DFT results

RbLaNb2O7 in Imma | HSE06 | calculated band gap E$_g$: 3.43 eV
YbMn$_2$As$_2$ in No. 164 | HSE06 | calculated band gap E$_g$: 0.65 eV
Sc$_2$InN$_3$ in No. 164 | HSE06 | calculated band gap E$_g$: 2.11 eV
Na$_3$Nd$_2$HoSe$_6$ in No. 12 | HSE06 (remark: 4f levels left out) | calculated band gap E$_g$: 2.55 eV
pyrite PtP$_2$ | HSE06 | calculated band gap E$_g$: 1.69 eV
SnB$_2$O$_3$F$_2$ in No. 157 | DD-RSH-CAM | calculated band gap E$_g$: 7.08 eV [observed: band gap = 5.1 eV (powder, UV-vis reflectance)]
LaPd$_2$SbAs in No. 63 | HSE06 | calculated band gap E$_g$: 0.00 eV
Co$_2$Ge$_3$ in No. 15 | LDA | calculated band gap E$_g$: 0.00 eV